Task: estimate the r2SCAN result for Al2O3 (Pbca).
Answer: maximum phonon frequency 906 cm^-1, highest zone-centre LO frequency 906 cm^-1, first moment of the normalized phonon density of states 498 cm^-1, Debye temperature from the first moment of the phonon density of states 955 K, largest phonon band gap 0 cm^-1 and zero-point energy 92.5 meV per atom
When Al2O3 (corundum, R-3c) is measured, the Debye temperature is 1030 K (298 K, from elastic constants, from room-temperature elastic moduli).

Q: What does r2SCAN give for Cd2 P2 Sr1 (P-3m1)?
A: The maximum phonon frequency is 296 cm^-1, the highest zone-centre LO frequency is 293 cm^-1, the first moment of the normalized phonon density of states is 156 cm^-1, the Debye temperature from the first moment of the phonon density of states is 300 K, the largest phonon band gap is 22 cm^-1 and the zero-point energy is 29.1 meV per atom.

Q: What does r2SCAN give for Bi2 Hf1 Mg1 Ni2 (I-42d) (remark: may be too low, without LO-TO splitting)?
A: The maximum phonon frequency is 243 cm^-1.

Task: estimate the r²SCAN+rVV10 result for N1 P3 Sr6 (R-3).
Answer: maximum phonon frequency 368 cm^-1, highest zone-centre LO frequency 368 cm^-1, first moment of the normalized phonon density of states 162 cm^-1, Debye temperature from the first moment of the phonon density of states 310 K, largest phonon band gap 22 cm^-1 and zero-point energy 30.1 meV per atom

Q: What does r²SCAN+rVV10 give for CH3KN2O (Pbca)?
A: The maximum phonon frequency is 3484 cm^-1, the highest zone-centre LO frequency is 3484 cm^-1, the first moment of the normalized phonon density of states is 997 cm^-1, the Debye temperature from the first moment of the phonon density of states is 1912 K, the largest phonon band gap is 1597 cm^-1 and the zero-point energy is 185.4 meV per atom.

Q: What does r2SCAN give for Ca1 Cr1 O6 Te1 (P-31c)?
A: The maximum phonon frequency is 744 cm^-1, the highest zone-centre LO frequency is 741 cm^-1, the first moment of the normalized phonon density of states is 398 cm^-1, the Debye temperature from the first moment of the phonon density of states is 763 K, the largest phonon band gap is 25 cm^-1 and the zero-point energy is 73.9 meV per atom.

Task: estimate the r2SCAN result for Y2CuGe4O12 (P-1).
Answer: maximum phonon frequency 904 cm^-1, highest zone-centre LO frequency 901 cm^-1, first moment of the normalized phonon density of states 388 cm^-1, Debye temperature from the first moment of the phonon density of states 745 K, largest phonon band gap 157 cm^-1 and zero-point energy 72.2 meV per atom

Q: What does r2SCAN give for Ba3 Bi1 O6 Sr1 (R-3)?
A: The maximum phonon frequency is 520 cm^-1, the first moment of the normalized phonon density of states is 212 cm^-1, the Debye temperature from the first moment of the phonon density of states is 406 K, the largest phonon band gap is 20 cm^-1, the zero-point energy is 39.4 meV per atom and the specific heat cv at 298 K is 0.306 J g⁻¹ K⁻¹.

Task: estimate the r2SCAN result for La3Pt4 (R-3).
Answer: maximum phonon frequency 147 cm^-1, first moment of the normalized phonon density of states 81 cm^-1, Debye temperature from the first moment of the phonon density of states 155 K, largest phonon band gap 0 cm^-1, zero-point energy 15.0 meV per atom and specific heat cv at 298 K 0.144 J g⁻¹ K⁻¹
When it is measured, the Debye temperature is 178 K (with under 20% LaPt₂ impurity, from the heat capacity, on a polycrystal).

Q: What does r²SCAN+U give for AgZnCrF6 (P-31c)?
A: The maximum phonon frequency is 583 cm^-1, the first moment of the normalized phonon density of states is 267 cm^-1, the Debye temperature from the first moment of the phonon density of states is 512 K, the largest phonon band gap is 34 cm^-1, the zero-point energy is 49.6 meV per atom and the specific heat cv at 298 K is 0.560 J g⁻¹ K⁻¹.

Q: What does r²SCAN+U give for F6 W1 Zn1 (R-3)?
A: The maximum phonon frequency is 649 cm^-1, the first moment of the normalized phonon density of states is 259 cm^-1, the Debye temperature from the first moment of the phonon density of states is 497 K, the largest phonon band gap is 18 cm^-1, the zero-point energy is 48.2 meV per atom and the specific heat cv at 298 K is 0.469 J g⁻¹ K⁻¹.

Q: What does r²SCAN+rVV10 give for As3 Ge3 K1 (Pnma)?
A: The maximum phonon frequency is 295 cm^-1, the first moment of the normalized phonon density of states is 159 cm^-1, the Debye temperature from the first moment of the phonon density of states is 304 K, the largest phonon band gap is 18 cm^-1, the zero-point energy is 29.5 meV per atom and the specific heat cv at 298 K is 0.342 J g⁻¹ K⁻¹.

Task: estimate the r²SCAN+U result for Al1 Co1 Ga1 O4 (P4122).
Answer: maximum phonon frequency 750 cm^-1, first moment of the normalized phonon density of states 411 cm^-1, Debye temperature from the first moment of the phonon density of states 788 K, largest phonon band gap 0 cm^-1, zero-point energy 76.4 meV per atom and specific heat cv at 298 K 0.569 J g⁻¹ K⁻¹

Q: What does r²SCAN+U give for Ni1 O6 Pb1 Se2 (Cmc21)?
A: The maximum phonon frequency is 820 cm^-1, the highest zone-centre LO frequency is 820 cm^-1, the first moment of the normalized phonon density of states is 327 cm^-1, the Debye temperature from the first moment of the phonon density of states is 628 K, the largest phonon band gap is 87 cm^-1 and the zero-point energy is 60.9 meV per atom.

Task: estimate the r2SCAN result for Ag1 F6 Ru1 (R-3).
Answer: maximum phonon frequency 677 cm^-1, highest zone-centre LO frequency 667 cm^-1, first moment of the normalized phonon density of states 273 cm^-1, Debye temperature from the first moment of the phonon density of states 524 K, largest phonon band gap 250 cm^-1 and zero-point energy 50.8 meV per atom

Q: What does r²SCAN+U give for Fe1 Mg3 O8 Si2 (Pmc21)?
A: The maximum phonon frequency is 1059 cm^-1, the highest zone-centre LO frequency is 1059 cm^-1, the first moment of the normalized phonon density of states is 454 cm^-1, the Debye temperature from the first moment of the phonon density of states is 871 K, the largest phonon band gap is 184 cm^-1 and the zero-point energy is 84.5 meV per atom.